Calculated properties

Calculations on amorphous Si$_{0.78}$B$_{0.22}$O$_{1.89}$ with r2SCAN+rVV10 (remark: a learned potential made the glass) yield a longitudinal sound velocity of 5.41 km/s and a shear-wave velocity V$_S$ of 3.22 km/s. With MS2, we obtain for MAX-phase Ti$_2$AlN a longitudinal sound velocity of 8.85 km/s, a shear sound velocity of 5.46 km/s and a Debye temperature of 762 K. Experiment gives it a longitudinal speed of sound of 8.553 km/s (polycrystal, resonant ultrasound spectroscopy), a transverse speed of sound of 5.1 km/s (polycrystal, ultrasonic pulse echo) and a Debye temperature of 740 K (211 MAX phase, from elastic constants). With r2SCAN+rVV10, we obtain for amorphous silicon yttrium boron oxynitride (Y/(Si+Y+B) = 0.4, B/(Si+Y+B) = 0.06, N/(N+O) = 0.35) (remark: a learned potential made the glass) a longitudinal sound velocity of 6.42 km/s and a shear-wave velocity V$_S$ of 3.47 km/s. Calculations on zinc-blende InSb with DFT (r2SCAN) yield a longitudinal sound velocity of 3.61 km/s and a Debye temperature of 201 K. Experimentally, InSb (F-43m) has a longitudinal speed of sound of 3.4 km/s and a Debye temperature of 205 K.